DFT results

[DFT-r2SCAN] UO3 [P212121], +1.8% shear strain between [100] and [010] (remark: without LO-TO splitting): highest zone-center phonon frequency = 797 cm-1
[DFT-PBEsol] BiAu3Se4 [C2/m, monoclinic], on the lattice of Ag3BiSe4 (remark: without LO-TO splitting): highest zone-center phonon frequency = 211 cm-1
[PET-OMAD-S+D3(BJ) (machine-learned potential)] Bi3S3O2 [I4/mmm], +3% uniaxial strain along [100], other dimensions held (remark: without LO-TO splitting): highest zone-center phonon frequency = 514 cm-1
[r²SCAN+D4] rock-salt RbBr [Fm-3m] (remark: without LO-TO splitting): highest zone-center phonon frequency = 91 cm-1; vs expt.: RbBr (Fm-3m): highest zone-centre phonon = 88 cm⁻¹ (film, far-infrared transmission)